First-principles data

formula  symmetry  case  experiment  functional  volume [Å3/atom]
Ti<sub>2</sub>VC<sub>3</sub>  Immm, orthorhombic  -  -  DFT-r2SCAN  10
BaAg<sub>2</sub>Si<sub>2</sub>  I4/mmm, tetragonal  -  -  DFT-r2SCAN  22
Sr<sub>2</sub>GaSbO<sub>6</sub>  R3, rhombohedral  -  -  DFT-HSE06  14
BaScO<sub>2</sub>(OH)  Pm, monoclinic  -  -  DFT-r2SCAN  13
fcc elemental rhodium  -  at 15 GPa  Rh (Fm-3m) at ambient pressure: volume = 13.75 Å³/atom (diffraction)  PET-OMAD-S (machine-learned potential)  13
RbInSe2  I-42d  -  RbInSe2 (C2/c): volume = 32.77 Å³/atom (diffraction)  r2SCAN+rVV10  33
TiGe<sub>2</sub>O<sub>6</sub>  P312, trigonal  no spin  -  r2SCAN+rVV10  9
ordered Cd<sub>0.5</sub>Zn<sub>0.5</sub>Se  Pmc2<sub>1</sub>, orthorhombic  -  -  DFT-r2SCAN  26
zincblende zinc monoselenide  F-43m, cubic  -  volume = 22.76 Å³/atom (diffraction)  DFT-PBE  24
zincblende aluminum monophosphide  -  -  -  PBEsol+D3(BJ)  20
face-centered cubic iridium  -  +3.6% uniaxial strain along [001]  unstrained Ir (Fm-3m): volume = 14.15 Å³/atom (diffraction)  PET-MAD-S 1.6 (machine-learned potential)  15
CsV<sub>2</sub>F<sub>6</sub>  Fd-3m, cubic  -  -  DFT-PBE  17
BaAlGeH  P3m1, trigonal  -  volume = 21.32 Å³/atom (300 K, diffraction)  DFT-PBE  22
CoNiSi4  P4/mmm  -  -  DFT-PBEsol  13
KMoF6  Immm  -  -  r2SCAN+U  23
BaAlSi  P-6m2, hexagonal  -  -  DFT-PBE  28